Simulation summary

[r2SCAN+rVV10] hexagonal WMoTe2S2 (P-6m2), at 600 K: ω at 50% κ_ph accumulation = 83 cm⁻¹, ω at 90% κ_ph accumulation = 127 cm⁻¹
[DFT (r2SCAN)] orthorhombic NbPdAu (Pnma): 4d-projected local density of states at the Fermi level per eV per niobium atom = 0.94, 4d-projected local density of states at the Fermi level per eV per palladium atom = 0.24, 5d-projected local density of states at the Fermi level per eV per gold atom = 0.11
[DFT (r2SCAN)] orthorhombic Sr2PbF6 (Immm): root mean square displacement (RMSD) of F along the crystallographic a axis at 298 K = 0.109 Å, rms displacement of F along the b axis at 298 K = 0.108 Å, 298 K rms displacement ⟨u_c²⟩^(1/2) of fluorine atoms = 0.108 Å
[PBEsol+DMFT at 600 K with a fixed double counting, paramagnetic] orthorhombic TiMoB2 (Amm2): DMFT spectral gap in the paramagnetic state = 0.0 eV, DMFT mass enhancement 1/Z = 1.10, linear specific-heat coefficient γ (DMFT, per f.u.) = 1.8 mJ/(mol K²), largest DMFT instantaneous local moment m_inst along the spin quantisation axis = 1.72 Bohr magnetons, largest long-lived local moment along one axis in paramagnetic DMFT = 0.00 Bohr magnetons
[DFT (r2SCAN)] triclinic Cs2Hg2F7 (P-1): principal component of the electric field gradient at the cesium site = -7.31 ×10²¹ V/m², asymmetry parameter η of the Cs EFG tensor = 0.15, Cs quadrupolar coupling constant C_Q (absolute value) = 0.606 MHz, max. NQR freq. (Cs) = 0.130 MHz
[DFT (r2SCAN)] orthorhombic lithium calcium borate (Pbca): cell volume per atom = 10 A^3/atom [experimental value: volume = 10.30 Å³/atom (diffraction)]
[DFT (PBEsol)] monoclinic K2Na2Cu4TeSe3 (Cm): cell volume per atom = 23 A^3/atom
[DFT (LDA)] monoclinic ZrTiS2Se2 (P2/m), two-dimensional crystal, 1 layer: cleavage energy = 0.3 J m⁻²
[DFT (PBEsol)] α-strontium disilicide (remark: without LO-TO splitting): ω_max(Γ) = 420 cm⁻¹
[DFT (LDA)] TiMo2Cu (F-43m): cell volume per atom = 14 A^3/atom
[DFT (r2SCAN)] hexagonal lutetium orthoborate (P6_3/m): density ρ = 7.63 g/cc, energy relative to competing phases = 182 meV atom⁻¹, cohesive energy (E_coh) = 6.96 eV/atom [experimental value: LuBO3 (phase not stated): density = 6.9 g/cm³]
[r2SCAN + SOC] Ag2HgGeTe2S2 (Fmm2), electrons (remark: The undoped crystal's own electrons and holes change the coefficient by 10 μV/K or more up to 10¹⁸ per cm³ at 300 K, up to 10¹⁹ at 600 K and up to 10²⁰ at 900 K, and the second set's often at heavier doping and lower temperature too. Those values hang on the overlap, and on giving electrons and holes the same relaxation time. r2SCAN can close a real gap. HSE06 gives these bands a gap of 0.43 eV): absolute Seebeck coefficient S(T = 300 K) at doping level N = 1e+18 cm⁻³ = -48 μV K⁻¹, absolute Seebeck coefficient S(T = 300 K) at doping level N = 1e+19 cm⁻³ = -78 μV K⁻¹, absolute Seebeck coefficient S(T = 300 K) at doping level N = 1e+20 cm⁻³ = -49 μV K⁻¹
[r2SCAN+rVV10] CaB2O(OH)6·2H2O (P-1), (001) surface, ending in H over H, O (out of OH), H, H (out of OH) and O, from the bulk band edges: surface electron affinity (EA) = 0.7 eV
[PET-OMat-S (machine-learned potential)] monoclinic AgZnBi (C2/m): bulk elastic modulus = 54 GPa
[DFT (r2SCAN)] (10-14) rhombohedral Sr3CaSi8 surface (R32): γ_surf = 0.8 J m⁻²
[r2SCAN with HSE06 band edges] B-ditantalum pentoxide, Er_Ta center, in the growth that favours it most (remark: further charges may be stable): E_f(q = 0, E_F = E_VBM) = 4.57 eV, E_f(q = -1, E_F = E_VBM) = 5.41 eV, E_f(q = -2, E_F = E_VBM) = 6.59 eV